Within r2SCAN+rVV10, Ba<sub>3</sub>N<sub>4</sub> [C2, no. 5] is found to have a mean atomic volume of 24.6 Å3/atom. Within r2SCAN, kesterite Na<sub>2</sub>ZnSnS<sub>4</sub> is found to have a mean atomic volume of 24.6 Å3/atom. In experiments on AlTaO4 (C2/m), the volume is 11.73 Å³/atom (diffraction). AlTaO<sub>4</sub> [P2/c, no. 13] was studied in PBEsol, where its mean atomic volume equals 10.0 Å3/atom. Zr<sub>6</sub>CI<sub>12</sub> [R-3, no. 148] was studied in r2SCAN+rVV10, where its mean atomic volume equals 32.5 Å3/atom. Within r2SCAN+rVV10, Na<sub>2</sub>PdO<sub>2</sub> [Immm, no. 71] is found to have a mean atomic volume of 12.6 Å3/atom. Within r2SCAN, Hg<sub>3</sub>Ni<sub>2</sub>Te<sub>2</sub>F<sub>6</sub> [P-3m1, no. 164] is found to have a mean atomic volume of 19.1 Å3/atom. Within r2SCAN, CsMnCrS2 [Cccm, orthorhombic] is found to have a mean atomic volume of 23.7 Å3/atom. Hf3CN2 [P-3m1] was studied in PET-OMat-S (machine-learned potential), where its mean atomic volume equals 12.0 Å3/atom. Cu<sub>3</sub>Mg<sub>4</sub>ZrO<sub>12</sub> [Im-3, no. 204] was studied in r2SCAN, where its mean atomic volume equals 9.9 Å3/atom. As measured, CdO (Fm-3m) has a volume of 12.94 Å³/atom (diffraction). Within PET-OMAD-S (machine-learned potential), wurtzite CdO is found to have a mean atomic volume of 16.2 Å3/atom. Experimentally, CdSe (P63mc) has a volume of 28.05 Å³/atom (diffraction). Within r2SCAN+rVV10, wurtzite CdSe [P6<sub>3</sub>mc, no. 186] is found to have a mean atomic volume of 28.4 Å3/atom. Within HSE06, CuInSi<sub>2</sub>As<sub>4</sub> [I-4, no. 82] is found to have a mean atomic volume of 22.3 Å3/atom. Ba<sub>2</sub>Bi [I4/mmm, no. 139] was studied in PBE, where its mean atomic volume equals 45.9 Å3/atom. When KI (Fm-3m) is measured, the volume is 43.78 Å³/atom (diffraction). KI [Fm-3m, no. 225] was studied in r2SCAN, where its mean atomic volume equals 44.7 Å3/atom. In the lab, Li4Ge5O12 (P-1) shows a volume of 9.88 Å³/atom (diffraction). Li<sub>4</sub>Ge<sub>5</sub>O<sub>12</sub> [I2<sub>1</sub>2<sub>1</sub>2<sub>1</sub>, no. 24] was studied in r2SCAN, where its mean atomic volume equals 9.6 Å3/atom. ZrPI [R-3m, no. 166] was studied in rev-vdW-DF2, where its mean atomic volume equals 27.6 Å3/atom. Rh<sub>4</sub>Cu<sub>2</sub>P<sub>3</sub> [I4/mmm, no. 139] was studied in r2SCAN, where its mean atomic volume equals 13.8 Å3/atom. Within PBE+U, BaSrCo<sub>2</sub>O<sub>5</sub> [P4/mbm, no. 127] is found to have a mean atomic volume of 14.0 Å3/atom. NaGe [Cmcm, no. 63] was studied in r2SCAN, where its mean atomic volume equals 24.6 Å3/atom. Within r2SCAN, LuPdBe [P6<sub>3</sub>/mmc, no. 194] is found to have a mean atomic volume of 17.1 Å3/atom. In the lab, HfO2 (P21/c) shows a volume of 11.53 Å³/atom (diffraction). monoclinic HfO2 [P21/c] was studied in PET-OMat-S (machine-learned potential), where its mean atomic volume equals 11.7 Å3/atom. IrWO5 [Amm2] was studied in PBEsol, where its mean atomic volume equals 13.1 Å3/atom. As measured, NaOH (P21/m) has a volume of 10.98 Å³/atom (diffraction). Within r2SCAN, NaOH [Cmcm, no. 63] is found to have a mean atomic volume of 9.5 Å3/atom. BaLuSb [I4/mmm, no. 139] was studied in r2SCAN+rVV10, where its mean atomic volume equals 34.2 Å3/atom. Within PBE, Ho<sub>3</sub>FeAl<sub>3</sub>Si<sub>2</sub> [P-62m, no. 189] is found to have a mean atomic volume of 18.8 Å3/atom. Re<sub>2</sub>O<sub>5</sub>N [P4/mmm, no. 123] was studied in r2SCAN, where its mean atomic volume equals 13.2 Å3/atom. Within PET-OMat-S (machine-learned potential), AlBP<sub>2</sub> [P3m1, no. 156] ((11-20) plane strained biaxially by +0.5%) is found to have a mean atomic volume of 16.3 Å3/atom. In the lab, SrAgAs (P63/mmc) shows a volume of 24.55 Å³/atom (diffraction). Within r2SCAN, SrAgAs [P6<sub>3</sub>/mmc, no. 194] is found to have a mean atomic volume of 24.9 Å3/atom. W<sub>2</sub>Co<sub>3</sub>Si [Cmcm, no. 63] was studied in r2SCAN, where its mean atomic volume equals 11.9 Å3/atom. ordered Ba<sub>0.25</sub>Sr<sub>0.75</sub>S [Pm-3m, no. 221] was studied in PBEsol, where its mean atomic volume equals 28.1 Å3/atom. Within r2SCAN, V3Re5B4 [P1] (no spin) is found to have a mean atomic volume of 11.1 Å3/atom. TaZn<sub>3</sub> [Pm-3m, no. 221] was studied in r2SCAN, where its mean atomic volume equals 14.7 Å3/atom.